Computed values

We ran r2SCAN, harmonic on SrCa2Zn2 (Cmmm) and found that its first phonon band gap edge ratio from r2SCAN (upper/lower, 1 when there is no gap) is 1, its zero-point energy E$_{ZP}$ from r2SCAN phonons is 20.5 meV atom⁻¹ and its r2SCAN vibrational entropy at 298 K is 214.0 J/(mol K).
When AgIn$_{2}$AsTe$_{2}$ (I$\bar{4}$m2) is calculated with r2SCAN, harmonic, the first phonon band gap edge ratio from r2SCAN (upper/lower, 1 when there is no gap) is 1.08, the zero-point energy E$_{ZP}$ from r2SCAN phonons is 21.2 meV atom⁻¹ and the r2SCAN vibrational entropy at 298 K is 273.0 J/(mol K).
We ran r2SCAN+rVV10, harmonic on Bi$_{4}$GeTe$_{7}$ (P$\bar{3}$m1) and found that its first phonon band gap edge ratio from r2SCAN (upper/lower, 1 when there is no gap) is 1, its zero-point energy E$_{ZP}$ from r2SCAN phonons is 15.5 meV atom⁻¹ and its r2SCAN vibrational entropy at 298 K is 599 J/(mol K). Measurements on it find a standard entropy of 611 J/(mol K) (polycrystal, 298 K, EMF of concentration cells).
When La$_{3}$Al (Pm$\bar{3}$m) is calculated with r2SCAN, harmonic, the first phonon band gap edge ratio from r2SCAN (upper/lower, 1 when there is no gap) is 1.38, the zero-point energy E$_{ZP}$ from r2SCAN phonons is 16.0 meV atom⁻¹ and the r2SCAN vibrational entropy at 298 K is 206.0 J/(mol K).
When CrO2 (Pbcn) is calculated with r2SCAN, harmonic, the first phonon band gap edge ratio from r2SCAN (upper/lower, 1 when there is no gap) is 1, the zero-point energy E$_{ZP}$ from r2SCAN phonons is 75.7 meV atom⁻¹ and the r2SCAN vibrational entropy at 298 K is 41.7 J/(mol K). Experimentally, CrO2 (P42/mnm) has a standard entropy of 51 J/(mol K) (298 K).
We ran r2SCAN, harmonic on ZrTi4N6 (C2/m) and found that its first phonon band gap edge ratio from r2SCAN (upper/lower, 1 when there is no gap) is 1, its zero-point energy E$_{ZP}$ from r2SCAN phonons is 71.6 meV atom⁻¹ and its r2SCAN vibrational entropy at 298 K is 177 J/(mol K).
When LuOSe (C2/m) (element: Se) is calculated with r2SCAN, harmonic, the first phonon band gap edge ratio from r2SCAN (upper/lower, 1 when there is no gap) is 1.32, the zero-point energy E$_{ZP}$ from r2SCAN phonons is 42.3 meV atom⁻¹, the r2SCAN vibrational entropy at 298 K is 87.3 J/(mol K), the centroid of the Se-projected phonon DOS calculated with r2SCAN is 162 1/cm, the r²SCAN average force constant of selenium is 146 N/m and the one-dimensional root-mean-square displacement of selenium at 0 K from r2SCAN is 0.0399 angstrom.
We ran r2SCAN, harmonic on Ca2BiF (P21/c) and found that its first phonon band gap edge ratio from r2SCAN (upper/lower, 1 when there is no gap) is 1, its zero-point energy E$_{ZP}$ from r2SCAN phonons is 31.2 meV atom⁻¹ and its r2SCAN vibrational entropy at 298 K is 144.4 J/(mol K).
When Mo$_{5}$B$_{6}$ (Cmmm) is calculated with r2SCAN, harmonic, the first phonon band gap edge ratio from r2SCAN (upper/lower, 1 when there is no gap) is 1.53, the zero-point energy E$_{ZP}$ from r2SCAN phonons is 75.4 meV atom⁻¹ and the r2SCAN vibrational entropy at 298 K is 180 J/(mol K).
We ran r2SCAN, harmonic on pyrochlore cadmium pyrotantalate (Cd2Ta2O7) (element: Cd) and found that its first phonon band gap edge ratio from r2SCAN (upper/lower, 1 when there is no gap) is 1.02, its zero-point energy E$_{ZP}$ from r2SCAN phonons is 58.7 meV atom⁻¹, its r2SCAN vibrational entropy at 298 K is 274 J/(mol K), its centroid of the Cd-projected phonon DOS calculated with r2SCAN is 98 1/cm, its r²SCAN average force constant of cadmium is 93 N/m and its one-dimensional root-mean-square displacement of cadmium at 0 K from r2SCAN is 0.0439 angstrom.
When ScNiB$_{2}$ (Pnma) is calculated with r2SCAN, harmonic, the first phonon band gap edge ratio from r2SCAN (upper/lower, 1 when there is no gap) is 1.44, the zero-point energy E$_{ZP}$ from r2SCAN phonons is 75.3 meV atom⁻¹ and the r2SCAN vibrational entropy at 298 K is 65.6 J/(mol K).
We ran r2SCAN, harmonic on TiV$_{5}$C$_{6}$ (C2/m) and found that its first phonon band gap edge ratio from r2SCAN (upper/lower, 1 when there is no gap) is 1.55, its zero-point energy E$_{ZP}$ from r2SCAN phonons is 79.8 meV atom⁻¹ and its r2SCAN vibrational entropy at 298 K is 174 J/(mol K).
When ThSi2-type yttrium disilicide (YSi2) (I4$_{1}$/amd) is calculated with r2SCAN, harmonic, the first phonon band gap edge ratio from r2SCAN (upper/lower, 1 when there is no gap) is 1, the zero-point energy E$_{ZP}$ from r2SCAN phonons is 39.8 meV atom⁻¹ and the r2SCAN vibrational entropy at 298 K is 87.6 J/(mol K).
When Cu$_{3}$BS$_{4}$ (I$\bar{4}$2m) is calculated with r2SCAN, harmonic, the first phonon band gap edge ratio from r2SCAN (upper/lower, 1 when there is no gap) is 1.43, the zero-point energy E$_{ZP}$ from r2SCAN phonons is 50.5 meV atom⁻¹ and the r2SCAN vibrational entropy at 298 K is 200.8 J/(mol K).
When Gd$_{2}$MgPtO$_{6}$ (P2$_{1}$/c) (element: O) is calculated with harmonic phonons (r2SCAN, with PBEsol's Born charges), the first phonon band gap edge ratio from r2SCAN (upper/lower, 1 when there is no gap) is 1.02, the zero-point energy E$_{ZP}$ from r2SCAN phonons is 63.5 meV atom⁻¹, the r2SCAN vibrational entropy at 298 K is 204 J/(mol K), the harmonic vibrational heat capacity at 298 K calculated with r2SCAN is 194 J/(mol K), the centroid of the O-projected phonon DOS calculated with r2SCAN is 434 1/cm and the r²SCAN average force constant of oxygen is 200 N/m.
When ZrGa$_{3}$ (Pm$\bar{3}$m) is calculated with r2SCAN, harmonic, the first phonon band gap edge ratio from r2SCAN (upper/lower, 1 when there is no gap) is 1, the zero-point energy E$_{ZP}$ from r2SCAN phonons is 26.2 meV atom⁻¹ and the r2SCAN vibrational entropy at 298 K is 146.4 J/(mol K).